Compound & Space group & Case & Functional & Remark & Result & experiment \\
\hline
monoclinic Ta₂PdS₆ & #12 & N on the S site (N_S) (site 2 of 3), 1/18 substitution & r2SCAN+D3(BJ) & - & lattice constant a 11.89 Å; lattice constant b 3.228 Å; lattice constant c 9.890 Å; mean distance from the doped site to its 3 nearest neighbours 2.024 Å; change in volume per atom -1.528 % & - \\
orthorhombic BaBr₂ & #62 & - & r2SCAN+rVV10 & - & lattice constant a 8.232 Å; lattice constant b 4.932 Å; lattice constant c 9.921 Å & a = 8.276, b = 4.956, c = 9.919 Å (diffraction, on the paper's own axes) \\
rhombohedral CsHgN₃O₆ & #146 & -1.5% (0001) biaxial strain & HSE06 & - & lattice constant a 7.808 Å; lattice constant c 9.796 Å; density 4.542 g/cm³; mean distance to the nearest neighbour 1.529 Å; shortest distance from Cs to its first shell of neighbours 3.185 Å; longest distance from Cs to its first shell of neighbours 3.347 Å & unstrained CsHgN3O6 (R3): a = 7.83 Å (powder X-ray diffraction) \\
trigonal PtSSe & #156 & at 4 GPa & r2SCAN+D3(BJ) & - & lattice constant a 3.638 Å; lattice constant c 18.77 Å; density 9.452 g/cm³; mean distance to the nearest neighbour 2.436 Å; shortest distance from S to its first shell of neighbours 2.401 Å; longest distance from S to its first shell of neighbours 2.410 Å & - \\
Na2MoO4 & Fd-3m & - & r2SCAN & - & lattice constant a 9.067 Å & a = 9.109 Å (298 K, time-of-flight neutron powder diffraction) \\
D022 HfGa3 & I4/mmm & In substituting for Ga (site 2 of 2), 1 in 27 & r2SCAN & - & lattice constant a 3.869 Å; lattice constant c 9.078 Å; mean distance from the doped site to its 12 nearest neighbours 2.949 Å; change in volume per atom 1.186 % & - \\
monoclinic NaVSi₂O₆ & #15 & - & AM05 & - & lattice constant a 9.750 Å; lattice constant b 8.751 Å; lattice constant c 5.274 Å; cell angle β 107.15 degrees & a = 9.634, b = 8.741, c = 5.296 Å (on the paper's own axes) \\
tetragonal Hf₄FeZn₃ & #123 & FM & PBEsol & - & lattice constant a 3.199 Å; lattice constant c 13.04 Å; density 12.02 g/cm³; mean distance to the nearest neighbour 2.771 Å & - \\
monoclinic PbSn₄Se₅ & #12 & +2.4% (001) biaxial strain & r2SCAN & - & lattice constant a 14.53 Å; lattice constant b 4.381 Å; lattice constant c 10.31 Å; density 6.259 g/cm³; mean distance to the nearest neighbour 3.008 Å; shortest distance from Pb to its first shell of neighbours 3.070 Å & - \\
orthorhombic B₃As₂Sb & #44 & - & PBEsol & - & lattice constant a 3.483 Å; lattice constant b 10.45 Å; lattice constant c 4.933 Å; density 5.622 g/cm³; mean distance to the nearest neighbour 2.095 Å; shortest distance from B to its first shell of neighbours 2.069 Å & - \\
tetragonal LiBa₄Ga₅Se₁₂ & #114 & - & PBE & - & lattice constant a 13.859 Å; lattice constant c 6.583 Å & a = 13.591, c = 6.515 Å (93 K, diffraction) \\
monoclinic ordered Rb₁.₅K₀.₅CuSb & #6 & -1.2% uniaxial deformation along [100] & r2SCAN & - & lattice constant a 6.463 Å; lattice constant b 6.527 Å; lattice constant c 7.060 Å; density 3.917 g/cm³; mean distance to the nearest neighbour 3.054 Å; shortest distance from K to its first shell of neighbours 3.602 Å & - \\
tetragonal HfSn₂SiO₈ & #119 & - & r2SCAN & - & lattice constant a 6.705 Å; lattice constant c 6.360 Å & - \\
orthorhombic ScCoFeGe₂ & #22 & - & r2SCAN & doubtful: a missing or small moment may come from starting with too little spin, or none & lattice constant a 5.494 Å; lattice constant b 5.496 Å; lattice constant c 9.712 Å; density 6.908 g/cm³; mean distance to the nearest neighbour 2.426 Å; mean distance from Fe to its 4 nearest neighbours 2.280 Å & - \\
monoclinic ordered Ta₀.₂₅Nb₀.₇₅As₀.₅P₀.₅ & #5 & Pb on the As site (Pb_As) (site 2 of 2), 1/8 substitution & r2SCAN & - & lattice constant a 4.835 Å; lattice constant b 11.66 Å; lattice constant c 4.832 Å; mean distance from the doped site to its 6 nearest neighbours 2.744 Å; change in volume per atom 1.825 % & - \\
tetragonal LiHg₂TlS₄ & #121 & - & PBEsol & - & lattice constant a 5.806 Å; lattice constant c 11.57 Å; density 6.305 g/cm³; mean distance to the nearest neighbour 2.466 Å & - \\
trigonal Cs₂HfF₆ & #164 & - & HSE06 & - & lattice constant a 6.475 Å; lattice constant c 5.091 Å & a = 6.39, c = 5 Å (diffraction) \\
Li2SO4·H2O & P21 & - & PBE+D3 & - & lattice constant a 5.453 Å; lattice constant b 4.807 Å; lattice constant c 8.137 Å; cell angle β 107.06 degrees & a = 5.448, b = 4.834, c = 8.141 Å (single crystal, 90 K, single-crystal X-ray diffraction, on the paper's own axes) \\
monoclinic ordered In₀.₇₅Al₀.₂₅Sb & #10 & - & PBEsol & - & lattice constant a 7.261 Å; lattice constant b 4.198 Å; lattice constant c 7.358 Å; density 6.733 g/cm³; mean distance to the nearest neighbour 2.918 Å; β of the conventional cell 109.3 ° & - \\
hexagonal IrAl₃ & #194 & In on the Ir site (In_Ir), 12.5% In substitution & r2SCAN & - & lattice constant a 4.457 Å; lattice constant c 7.777 Å; mean distance from the doped site to its 11 nearest neighbours 2.873 Å; change in volume per atom 3.556 % & - \\
chalcopyrite CdSiP₂ & - & - & r2SCAN+D3 & - & lattice constant a 5.668 Å; lattice constant c 10.424 Å & a = 5.68, c = 10.44 Å \\
monoclinic Ba₂Bi₂O₅ & #14 & - & r2SCAN & - & lattice constant a 7.416 Å; lattice constant b 7.543 Å; lattice constant c 6.169 Å; density 7.567 g/cm³; mean distance to the nearest neighbour 2.212 Å; β of the conventional cell 100.6 ° & a = 7.341, b = 7.579, c = 6.072 Å (synchrotron X-ray and neutron powder diffraction, on the paper's own axes) \\
Sr2TeSeV4O16 & C2/m & +1% uniaxial strain along [100] & r2SCAN & - & lattice constant a 16.98 Å; lattice constant b 5.707 Å; lattice constant c 8.640 Å; density 3.821 g/cm³; mean distance to the nearest neighbour 1.805 Å; shortest distance from O to its first shell of neighbours 1.646 Å & - \\
monoclinic ordered In₀.₂₅Ga₀.₂₅Al₀.₅P & #8 & -1.5% (001) biaxial strain & r2SCAN & - & lattice constant a 12.89 Å; lattice constant b 3.881 Å; lattice constant c 6.898 Å; density 3.534 g/cm³; mean distance to the nearest neighbour 2.367 Å; shortest distance from In to its first shell of neighbours 2.496 Å & - \\